Computed values

Compound, Space group, Case, Functional, Remark, Result, observed
W₂V₂CN₃, "Pmm2, orthorhombic", -, PET-OMAD-S (machine-learned potential), -, wavenumber of the lowest-lying optical phonon at the Brillouin zone centre (negative if imaginary) 105.2 cm^-1, -
MnFe4SiB2, I4/mcm, -, r2SCAN, -, K0 207 GPa, -
tungsten telluride, "R3m, rhombohedral", at 300 K, r²SCAN+rVV10, -, phonon thermal conductivity (κph) 19 W/mK; lattice thermal conductivity κl in the absence of isotopic disorder 19 W/mK; lattice thermal conductivity of a polycrystal with 100 nm grains 8.3 W/mK; lattice thermal diffusivity 12 mm²/s; heat capacity at constant volume (Cv) 1.53 MJ/(m³ K); heat-capacity-weighted anharmonic linewidth-to-frequency ratio in percent 0.36, -
SnBa₂F₈, "C2/m, monoclinic", "(201̄) slab, top layer F, then F and Ba, from the bulk band edges", HSE06, -, surface electron affinity 3.50 eV, -
RhNiCa₂Si₂, "P4̄m2, tetragonal", -, r2SCAN, -, ε2^inter(0.5 eV) 41; ε2^inter(0.75 eV) 30; ε2^inter(1 eV) 19; ε2^inter(1.25 eV) 17; ε2^inter(1.5 eV) 16; ε2^inter(2 eV) 15, -
Sn₂Au, "Pnnm, orthorhombic", "+4.5% biaxial strain in the (010) plane, other dimensions held", HSE06, -, theoretical electronic band gap 0.00 eV, "unstrained Sn2Au (Pbca): band gap = 0 eV (a metal, no gap)"
SnInCsF₆, "P312, trigonal", -, PBEsol, doubtful, directionally averaged hole effective mass (harmonic mean) 3.342 m0, -
MnNpSe4, P2/m, -, r²SCAN+rVV10, -, hole effective mass at 2° from [101̄] 0.52 m0; hole effective mass along the b axis 0.87 m0; hole effective mass at 6° from [101] 4.5 m0, -
indium gallium zinc oxide, "R3m, rhombohedral", "+2% biaxial strain in the (0001) plane, other dimensions held", PBEsol, -, theoretical smallest direct gap 1.031 eV, "unstrained InGaZnO4 (R-3m): band gap = 3.27 eV (powder, optical gap)"
VCu₂Ra₂F₁₂, "P1̄, triclinic", -, r²SCAN+U, -, magnetic moment per atom 0.00 μB/atom, -
Y2VAsO8, I-4m2, -, HSE06+BSE, -, exciton binding energy (lowest direct state) 1.716 eV; photon energy of the first optically allowed exciton resonance 3.886 eV; n at 589 nm including e–h interaction 1.992, -
ReSrN₃, "C2/c, monoclinic", -, r2SCAN, -, me* (9° from [001]) 1.4 m0; conduction-band effective mass along b 3.2 m0; me* (9° from a*) 9.1 m0, -
GeP2Se6, R3, electrons, r²SCAN + SOC, "The undoped crystal's own electrons and holes change the coefficient by 10 μV/K or more up to 10¹⁸ per cm³ at 600 K and up to 10¹⁹ at 900 K, and the second set's often at heavier doping and lower temperature too. Those values hang on the gap, and on giving electrons and holes the same relaxation time. r2SCAN usually makes a gap too narrow. HSE06 gives these bands a gap of 1.01 eV", Seebeck coefficient α for a doping density of 1e+18/cm³ at 600 K -399 uV/K; Seebeck coefficient α for a doping density of 1e+19/cm³ at 600 K -241 uV/K; Seebeck coefficient α for a doping density of 1e+20/cm³ at 600 K -140 uV/K; Seebeck coefficient α for a doping density of 1e+21/cm³ at 600 K -91 uV/K, -
MnSrF₅, "C2/c, monoclinic", -, r²SCAN+U shifted to the HSE06 gap, -, refractive index along the c axis at 589 nm 1.43; real part of the refractive index for E ∥ b at 589 nm 1.47; refractive index at 589 nm normal to the bc plane 1.51, -
Co₆MoW, "P6̄m2, hexagonal", -, r2SCAN, -, K0 243 GPa, -
vanadium(II) sulfide, "P6̄m2, hexagonal", -, r2SCAN, -, magnitude of CQ(S) 0.550 MHz; highest NQR transition frequency for S 0.303 MHz, -